Computed values

Ho2Au2In (P4/mbm) was studied in DFT-r2SCAN, where its formation energy equals -0.94 eV per atom.
Within DFT-r2SCAN, LaMgPd5P2 (P4/mmm) is found to have a nearest neighbours (P–P) of 2.30 Å, a nearest neighbours (Pd–P) of 2.42 Å, a nearest neighbours (Mg–Pd) of 2.80 Å, a nearest neighbours (Pd–Pd) of 2.80 Å and a nearest neighbours (La–Pd) of 3.16 Å.
Within r²SCAN with spin–orbit coupling, free carriers (electrons) in orthorhombic KClO4 is found to have a Seebeck coefficient at 600 K (doping 1e+18 per cm³) of -518 μV/K, a Seebeck coefficient at 600 K (doping 1e+19 per cm³) of -322 μV/K and a Seebeck coefficient at 600 K (doping 1e+20 per cm³) of -143 μV/K.
intermetallic Ni3Sn4 (C2/m, no. 12) (under uniaxial strain of -2.4% in the [100] direction) was studied in DFT-r2SCAN, where its volume equals 17.5 Å³ per atom. In experiments on unstrained Ni3Sn4 (C2/m), the volume is 17.86 Å³/atom (diffraction).
β-V2O(PO4) (I41/amd, no. 141) was studied in r²SCAN+U (remark: has imaginary modes; may be too low, without LO-TO splitting), where its highest phonon frequency equals 1087 cm-1.
Mn2Fe2OsF15 (manganese iron osmium fluoride) (Cc, no. 9) was studied in r²SCAN+U, where its volume equals 12.9 Å³ per atom.
intermetallic TaVCoPt (Pmmm, no. 47) was studied in DFT-r2SCAN, where its formation energy equals -0.38 eV per atom.
C18H14BrNO (P21, no. 4) was studied in r²SCAN+rVV10, where its formation energy equals -0.05 eV per atom.
Within DFT-r2SCAN, intermetallic Zr9Pd11 (I4/m, no. 87) is found to have a resistivity times mean free path along worst axis of 23.1 ×10⁻¹⁶ Ω m².
intermetallic Th3Au4 (R-3, no. 148) was studied in DFT-r2SCAN, where its states at the Fermi level per eV per atom of its element (Th 6d) equals 1.27, its states at the Fermi level per eV per atom of its element (Th 5f) equals 0.31 and its states at the Fermi level per eV per atom of its element (Au 5d) equals 0.094.
Within r²SCAN+rVV10 with HSE06 band edges, substitutional Sn on the In site (Sn_{In}) in chalcopyrite AgInTe2 is found to have a zero phonon line (hole capture at charge 0) of 0.79 eV, a relaxation energy (hole capture at charge 0) of 0.19 eV, a mean phonon energy (hole capture at charge 0) of 14 meV, a lower bound on the Huang Rhys factor (hole capture at charge 0) of 13.5, a classical barrier to nonradiative capture (hole capture at charge 0) of 0.46 eV and an emission peak if radiative (hole capture at charge 0) of 0.60 eV.
intermetallic NbPt (Pm-3m, no. 221) was studied in rSCAN (remark: doubtful: it includes the strain energy of another functional's geometry), where its formation energy equals -0.29 eV per atom.